Task: estimate the G0W0@r²SCAN result for Sr2YTaO6 [P21/c].
Answer: least direct gap by G0W0 from r2SCAN 6.18 eV and excess of the least direct gap over the band gap by G0W0 from r2SCAN 0.03 eV
As measured, it has a band gap of 4.7 eV (powder, diffuse reflectance).

Q: What does G0W0@r²SCAN give for Li6Sr3Ta2O11 [Pmma, No. 51]?
A: The least direct gap by G0W0 from r2SCAN is 6.87 eV and the excess of the least direct gap over the band gap by G0W0 from r2SCAN is 0.13 eV.

Task: estimate the G0W0@r²SCAN result for SiO2N [Imma, No. 74].
Answer: least direct gap by G0W0 from r2SCAN 10.54 eV and excess of the least direct gap over the band gap by G0W0 from r2SCAN 0.15 eV

Task: estimate the G0W0@r²SCAN result for yttrium calcium oxyborate [Cm, No. 8].
Answer: least direct gap by G0W0 from r2SCAN 7.37 eV and excess of the least direct gap over the band gap by G0W0 from r2SCAN 0.00 eV

Q: What does G0W0@r²SCAN give for AgCd(NO2)3 [R3, No. 146]?
A: The least direct gap by G0W0 from r2SCAN is 4.83 eV and the excess of the least direct gap over the band gap by G0W0 from r2SCAN is 0.02 eV.

Task: estimate the G0W0@r²SCAN result for KSbCl6 [C2/c] (start: r²SCAN).
Answer: least direct gap by G0W0 from r2SCAN 4.68 eV and excess of the least direct gap over the band gap by G0W0 from r2SCAN 0.00 eV

Task: estimate the G0W0@r²SCAN result for Na3Al3Sb4 [I-43d, No. 220] (start: r²SCAN).
Answer: least direct gap by G0W0 from r2SCAN 1.16 eV and excess of the least direct gap over the band gap by G0W0 from r2SCAN 0.18 eV

Task: estimate the G0W0@r²SCAN result for potassium chlorite [Cmcm, No. 63].
Answer: least direct gap by G0W0 from r2SCAN 6.80 eV and excess of the least direct gap over the band gap by G0W0 from r2SCAN 0.77 eV

Q: What does G0W0@r²SCAN give for tetragonal ZrOS [P4/nmm]?
A: The least direct gap by G0W0 from r2SCAN is 1.85 eV and the excess of the least direct gap over the band gap by G0W0 from r2SCAN is 0.00 eV.

Task: estimate the G0W0@r²SCAN result for CsSiCl3 [R3m, No. 160].
Answer: least direct gap by G0W0 from r2SCAN 4.39 eV and excess of the least direct gap over the band gap by G0W0 from r2SCAN 0.00 eV

Task: estimate the G0W0@r²SCAN result for SrCaZr2O6 [Pmn2_1, No. 31].
Answer: least direct gap by G0W0 from r2SCAN 6.20 eV and excess of the least direct gap over the band gap by G0W0 from r2SCAN 0.07 eV

Q: What does G0W0@r²SCAN give for Cs3AgC4 [R-3m, No. 166]?
A: The least direct gap by G0W0 from r2SCAN is 5.02 eV and the excess of the least direct gap over the band gap by G0W0 from r2SCAN is 0.25 eV.

Task: estimate the G0W0@r²SCAN result for MgIn2Se4 [R-3m].
Answer: least direct gap by G0W0 from r2SCAN 1.74 eV and excess of the least direct gap over the band gap by G0W0 from r2SCAN 0.00 eV

Task: estimate the G0W0@r²SCAN result for Cs2TeF6 [Fm-3m, No. 225].
Answer: least direct gap by G0W0 from r2SCAN 7.57 eV and excess of the least direct gap over the band gap by G0W0 from r2SCAN 0.12 eV

Q: What does G0W0@r²SCAN give for BeB2S4 [I-4, No. 82]?
A: The least direct gap by G0W0 from r2SCAN is 3.80 eV and the excess of the least direct gap over the band gap by G0W0 from r2SCAN is 0.00 eV.

Q: What does G0W0@r²SCAN give for In3AlSe5S [Pm, No. 6]?
A: The least direct gap by G0W0 from r2SCAN is 1.67 eV and the excess of the least direct gap over the band gap by G0W0 from r2SCAN is 0.05 eV.

Q: What does G0W0@r²SCAN give for ordered Cs0.5Rb0.5Br [Fm-3m, No. 225] (start: r²SCAN)?
A: The least direct gap by G0W0 from r2SCAN is 7.27 eV and the excess of the least direct gap over the band gap by G0W0 from r2SCAN is 0.06 eV.

Q: What does G0W0@r²SCAN give for Sr2GaTaO6 [I4/m]?
A: The least direct gap by G0W0 from r2SCAN is 6.32 eV and the excess of the least direct gap over the band gap by G0W0 from r2SCAN is 0.00 eV.

Task: estimate the G0W0@r²SCAN result for Ga2HfBr6 [P-31m, No. 162].
Answer: least direct gap by G0W0 from r2SCAN 3.89 eV and excess of the least direct gap over the band gap by G0W0 from r2SCAN 0.03 eV

Q: What does G0W0@r²SCAN give for half-Heusler TiPdSn (start: r²SCAN)?
A: The least direct gap by G0W0 from r2SCAN is 1.39 eV.

Task: estimate the G0W0@r²SCAN result for YAP (yttrium orthoaluminate) (start: r²SCAN).
Answer: least direct gap by G0W0 from r2SCAN 8.28 eV and excess of the least direct gap over the band gap by G0W0 from r2SCAN 0.02 eV

Task: estimate the G0W0@r²SCAN result for SrHfF6 [Fm-3m] (start: r²SCAN).
Answer: least direct gap by G0W0 from r2SCAN 11.73 eV and excess of the least direct gap over the band gap by G0W0 from r2SCAN 0.00 eV

Task: estimate the G0W0@r²SCAN result for La4O4SeS [P-3m1, No. 164] (start: r²SCAN).
Answer: least direct gap by G0W0 from r2SCAN 4.63 eV and excess of the least direct gap over the band gap by G0W0 from r2SCAN 0.61 eV

Task: estimate the G0W0@r²SCAN result for Cs2SiP2 [Ibam, No. 72] (start: r²SCAN).
Answer: least direct gap by G0W0 from r2SCAN 2.91 eV and excess of the least direct gap over the band gap by G0W0 from r2SCAN 0.34 eV